When Rb2TeO2F4 [No. 87] (ε = -2.4% along [001], all other strain components zero) is calculated with MS-PBEl, the computed E_g (direct) is 3.673 eV.
We ran hybrid DFT (HSE06) on ZrCrKS4 [No. 6] and found that its computed minimum direct energy gap is 1.98 eV.
When 3R-silver indium oxide is calculated with PBE0, the computed minimum direct energy gap is 3.26 eV. Experimentally, it has a smallest direct gap of 3.0 eV (3-layer polytype, powder, diffuse reflectance).
When a Zn atom occupying an In lattice site (Zn(In)) in Fe2CuInSe4 [No. 121] (substitution level 1/4) is calculated with DFT (r2SCAN) (remark: doubtful), the net spin magnetization integrated over the cell is 0.001 μB and the largest on-site spin moment is 3.358 μB.
When C26H14F4I2N6 [P-1] is calculated with r2SCAN+rVV10, the convex hull distance ΔE_hull is 367 meV/atom, the crystal binding energy relative to isolated atoms is 5.22 eV atom⁻¹, the density is 2.09 g/cc and the heat of formation with spin-orbit effects included is -0.058 eV atom⁻¹.
We ran r2SCAN+rVV10 on Ag2SrBaP2 [No. 164] and found that its 298 K rms displacement ⟨u_c²⟩^(1/2) of phosphorus atoms is 0.122 Å and its u_rms of P perpendicular to c at 298 K is 0.083 Å.
We ran DFT (r2SCAN) on CrRu2Zn [P4/mmm] and found that its DOS at the Fermi level is 0.80 per eV per atom.
When a Bi vacancy (V(Bi)) in Bi2Ca4O [No. 139] is calculated with DD-RSH-CAM, the (+2/+1) double donor level above the valence band is 0.47 eV, the (+2/+1) double donor level below the conduction band is 1.08 eV, the (+1/0) donor level above the valence band is 1.55 eV and the (+1/0) donor level below the conduction band is 0.00 eV.
We ran r2SCAN + spin-orbit coupling on p-type transport in Al2BaP2 [No. 14] (remark: The undoped crystal's own electrons and holes change the coefficient by 10 μV/K or more up to 10¹⁸ per cm³ at 900 K, and the second set's often at heavier doping and lower temperature too. Those values hang on the gap, and on giving electrons and holes the same relaxation time. r2SCAN usually makes a gap too narrow. HSE06 gives these bands a gap of 1.56 eV) and found that its Seebeck coefficient S at T = 600 K and doping concentration 1e+18 cm⁻³ is 656 μV K⁻¹, its Seebeck coefficient S at T = 600 K and doping concentration 1e+19 cm⁻³ is 458 μV K⁻¹, its Seebeck coefficient S at T = 600 K and doping concentration 1e+20 cm⁻³ is 260 μV K⁻¹ and its Seebeck coefficient S at T = 600 K and doping concentration 1e+21 cm⁻³ is 80 μV K⁻¹.
We ran DFT (r2SCAN) on YAu2Zn4 [P42/mnm] and found that its formation energy from the elements is -0.45 eV atom⁻¹.
When Ca4SbPO [No. 107] is calculated with DFT (r2SCAN), the Ca phonon band center is 178 cm⁻¹, the Sb phonon band center is 103 cm⁻¹, the P phonon band center is 194 cm⁻¹ and the O phonon band center is 361 cm⁻¹.
We ran HSE06 + spin-orbit coupling on AlInCu2Se4 [No. 82] and found that its Seebeck coefficient S (undoped, DOS scattering, 900 K) is -775 μV K⁻¹.
When Sc4SbTe3 [No. 139] is calculated with r2SCAN+rVV10, the bulk resistivity times mean free path along the axis where the product is largest is 31.9 ×10⁻¹⁶ Ω m².
We ran MN12-SX on Sr3Cu2Zn2As4 [P-3m1] and found that its computed E_g (direct) is 0.476 eV.
We ran DFT (r2SCAN) on HfSc5N6 [No. 12] and found that its cell volume per atom is 11.4 Å³/atom.
When Al3Cu2Hf2 [No. 63] is calculated with DFT (r2SCAN), the imaginary dielectric function ε_2 (interband only) at 0.5 eV is 59, the imaginary dielectric function ε_2 (interband only) at 0.75 eV is 45, the imaginary dielectric function ε_2 (interband only) at 1 eV is 37, the imaginary dielectric function ε_2 (interband only) at 1.25 eV is 32, the imaginary dielectric function ε_2 (interband only) at 1.5 eV is 26 and the imaginary dielectric function ε_2 (interband only) at 2 eV is 25.
We ran r2SCAN with HSE06 band edges on the CaSi/β-Ga2O3(010) interface (remark: this method failed its lab check) and found that its Schottky barrier to the conduction band is -0.10 eV and its Schottky barrier to the valence band is 4.29 eV.
We ran DFT (r2SCAN) on In2HgCu2S5 [No. 8] and found that its DOS at the Fermi level is 0.005 per eV per atom.
We ran r2SCAN+rVV10 on glassy Hf–Nb–O (29.5 at.% Hf, 3.3 at.% Nb and 67.2 at.% O) (remark: a learned potential made the glass) and found that its dielectric constant (electronic part) is 4.59 and its static dielectric constant κ is 22.6.
We ran r2SCAN+rVV10 on HgCu2SiTe2Se2(001) surface [No. 5] (top layer a half layer of Hg, then Te) and found that its E_surf is 0.52 J/m^2.
We ran DFT (r2SCAN) on SnCuLa3Se7 [No. 173] ((0001) in-plane biaxial strain of +2%) and found that its energy relative to the unstrained structure is 4.945 meV/atom and its mean in-plane stress σ_∥ (positive = tensile) is 1.528 GPa.
We ran hybrid DFT (HSE06) on LiHI [C2/m] and found that its computed bandgap energy is 5.75 eV.
When glassy Si–B–O–N (32.5 at.% Si, 3.6 at.% B, 51.1 at.% O and 12.8 at.% N) is calculated with r2SCAN+rVV10 (remark: a learned potential made the glass), the harmonic specific heat at 500 K is 0.985 J/g·K and the harmonic specific heat at 600 K is 1.06 J/g·K.
When Sn2Pd2La(010) surface [No. 12] (13.6 Å slab) is calculated with DFT (PBEsol), the E_surf is 1.29 J/m^2.
When a N atom occupying an O lattice site (N(O)) in CdHgO2 [No. 12] (assuming phase equilibrium with the bulk decomposition products) is calculated with r2SCAN with HSE06 band edges (remark: The perfect crystal gains by a distortion that a defect or a carrier set off in another calculation, so it is probably unstable at 0 K, and these numbers are for the undistorted form), the defect formation energy ΔH_D,q (q = 0, E_F = E_V) is 4.30 eV and the defect formation energy ΔH_D,q (q = -1, E_F = E_V) is 5.92 eV.
When Cd4ZnS2Se3 [No. 44] is calculated with DFT (r2SCAN), the lowest optical phonon frequency at Γ (imaginary shown as negative) is 34.62 cm⁻¹.
When glassy AsTeSe (atomic ratio As:Te:Se = 9:40:51) is calculated with r2SCAN+rVV10 (remark: a learned potential made the glass), the density is 5.00 g/cc.
We ran r2SCAN+rVV10 with HSE06 band edges on AlInAs2(112) [P-4m2] [zincblende (110)]/Ag2SiO3(001) [P212121] and found that its ΔE_v (AlInAs2 relative to Ag2SiO3) is 0.915 eV and its ΔE_c (AlInAs2 relative to Ag2SiO3) is 0.294 eV.
We ran r2SCAN+rVV10 on Rb3In2Bi3 [Cmcm] and found that its main component V_zz of the EFG tensor at In is 2.98 ×10²¹ V/m², its (V_xx − V_yy)/V_zz at the In site is 0.05, its magnitude of e²qQ/h at the In site is 55.7 MHz and its highest-frequency In NQR line is 9.28 MHz.
We ran SevenNet-l3i5 (machine-learned potential) on Zn3BeTe4 [No. 115] ((100) in-plane biaxial strain of -2.4%) and found that its energy relative to the unstrained structure is 8.987 meV/atom and its mean in-plane stress σ_∥ (positive = tensile) is -2.164 GPa.
We ran r2SCAN+rVV10 on zirconium(III) iodide (ZrI3) [No. 193] and found that its Bader volume averaged over Zr sites is 15.3 Å^3 and its Bader volume averaged over I sites is 45.3 Å^3.
We ran DFT (r2SCAN) on praseodymium diarsenide (PrAs2) [No. 14] and found that its static relative permittivity is 23.5.